Compound  Space group  System  Functional  Remark  Result  experiment
Sc₄PdPtAl₂  Pmm2  with the lattice vectors of Y₄PdPtAl₂  GGA-PBEsol  -  theoretical VBM–CBM gap 0.00 eV  -
Sc₅Sn₂  C2/c  -  r²SCAN  -  net spin moment with SOC 2.02 μB per formula unit  -
Si₀.₆₅Ta₀.₃₅O₁.₈₃N₀.₂₃ glass  -  -  r²SCAN  a learned potential made the glass  ΔE_f -2.668 eV per atom  -
ZrSe₂  P2₁/m  -  r²SCAN  -  first moment of the normalized zirconium partial phonon density of states 158 1/cm; first moment of the normalized selenium partial phonon density of states 150 1/cm  -
Mg₄PdAl  I422  -  r²SCAN  -  reflectivity at 450 nm 72 %; reflectivity at 550 nm 75 %; reflectivity at 633 nm 77 %; reflectivity at 650 nm 78 %  -
C14 PrOs₂  -  -  r2SCAN, from the Fermi surface  -  ⟨ħω_p⟩ 3.81 eV  -
SrSi7P10  P1  interstitial H, in the growth that favours it most  r2SCAN with HSE06 band edges  -  defect formation energy of the +1 charge state for E_F at the valence band edge -0.11 eV; defect formation energy of the 0 charge state for E_F at the valence band edge 1.23 eV; defect formation energy of the -1 charge state for E_F at the valence band edge 2.60 eV  -
BaCrNiAs₂  I-4m2  at a pressure of 4 GPa  GGA-PBEsol  -  lowest zone-center optical phonon frequency (negative if imaginary) 103.1 1/cm  -
Ni3RhSi4  Pm  -  r²SCAN  -  heat of formation -0.56 eV per atom  -
CuO  P4₂/mmc  -  r²SCAN  -  volume per atom 10.8 Å3/atom  CuO (C2/c): volume 10.13 Å³/atom (diffraction)
rhombohedral GeSb₂Te₄  -  -  r2SCAN + SOC  The undoped crystal's own electrons and holes change the coefficient by 10 μV/K or more up to 10¹⁸ per cm³ at 300 K, up to 10¹⁹ at 600 K and up to 10²⁰ at 900 K, and the second set's often at heavier doping and lower temperature too. Those values hang on the gap, and on giving electrons and holes the same relaxation time. r2SCAN usually makes a gap too narrow. HSE06 gives these bands a gap of 0.21 eV  intrinsic σ/τ at 300 K 0.24 ×10¹⁸ per Ω m s; intrinsic σ/τ at 600 K 1.3 ×10¹⁸ per Ω m s; intrinsic σ/τ at 900 K 4.0 ×10¹⁸ per Ω m s  -
CaIrZn  Imma  -  N12  -  heat of formation -0.34 eV per atom  -
Hg3TeI4  Cc  -  HSE  -  valence-band N_v*K* at the HSE06 level 0.8; HSE06 hole effective mass along the lightest direction 0.66 m₀; HSE06 hole effective mass along the heaviest direction 1.94 m₀; minimum same-k energy spacing between the topmost valence band and the next near the valence band maximum in HSE06 0.07 eV; assured HSE06 complexity factor for holes 0.8; assured valence-band density of states effective mass at the HSE06 level 1.02 m₀  -
NaGdRe4O16·4H2O  P-4n2  -  HSE  -  theoretical direct gap E_g^dir 5.81 eV; theoretical SOC-corrected band gap 5.72 eV  -
Zr₆MnInBi  P-6  -  WC  -  density of states within about 0.4 eV of the Fermi energy 1.098 states/eV per atom  -
CoGa₂TiO₆  R3  -  r2SCAN+U  -  rms displacement of Co along c at 298 K 0.077 Å; 298 K rms displacement ⟨u_⊥c²⟩^(1/2) of cobalt atoms 0.063 Å; rms displacement of Ga along c at 298 K 0.070 Å; 298 K rms displacement ⟨u_⊥c²⟩^(1/2) of gallium atoms 0.064 Å; rms displacement of Ti along c at 298 K 0.064 Å; 298 K rms displacement ⟨u_⊥c²⟩^(1/2) of titanium atoms 0.062 Å  -
zinc blende Si₀.₅Ge₀.₅  F-43m  defect pair of a Sb atom occupying a Si lattice site and H at an interstitial site, ordered alloy phase  r²SCAN  Sb_Si–H_i(0) can rearrange into a lower defect; Sb_Si–H_i can rearrange into a lower defect  (0/2+) charge transition level above the VBM -0.10 eV  -
petedunnite (CaZnSi2O6)  C2/c  N on O's site, site 8f at 0.15 0.02 0.01  r2SCAN with HSE06 band edges  -  (0/1+) charge transition level below the CBM 5.77 eV; (1-/0) charge transition level above the VBM 1.86 eV; (1-/0) charge transition level below the CBM 4.31 eV  -
trigonal Sb₂Te(0001) deposited on tetragonal Ca₂ZnN₂(001)  -  -  r2SCAN+rVV10  this method failed a lab check: work of separation  work of interfacial separation 0.55 J m⁻²  -
C8H10Ag2N6O4S  C2/c  -  r2SCAN+rVV10  -  mean Bader atomic volume of silver 20.7 Å^3; mean Bader atomic volume of carbon 8.4 Å^3; mean Bader atomic volume of oxygen 15.6 Å^3; mean Bader atomic volume of nitrogen 13.3 Å^3; mean Bader atomic volume of hydrogen 4.2 Å^3; mean Bader atomic volume of sulfur 3.5 Å^3  -
CuCrO₂  P6₃/mmc  -  r2SCAN+U  -  maximum atomic magnetic moment μ_max 2.44 Bohr magnetons; saturation magnetization 0.00 T; energy advantage of parallel spin alignment over the best alternative arrangement -7 meV per magnetic atom  CuCrO2 (R-3m): ordered moment 2.8 μB (single crystal, for Cr, 5 K, neutron diffraction)
YPt₃Ga₄  P4/mmm  -  PET-OMat-S (machine-learned potential)  -  stiffness matrix element C44 24.13 GPa; ν_VRH 0.423; polycrystalline longitudinal sound velocity 3.611 km/s; v_t (polycrystal) 1.321 km/s; Debye temperature (elastic) 168.2 K  -
Ba₂PtAu  Amm2  at a pressure of 6 GPa  SevenNet-l3i5 (machine-learned potential)  -  lowest zone-center optical phonon frequency (negative if imaginary) 51.03 1/cm  -
VGaAl2  I-4m2  -  r²SCAN  -  mean Bader atomic volume of vanadium 13.5 Å^3; mean Bader atomic volume of gallium 19.7 Å^3; mean Bader atomic volume of aluminum 11.9 Å^3  -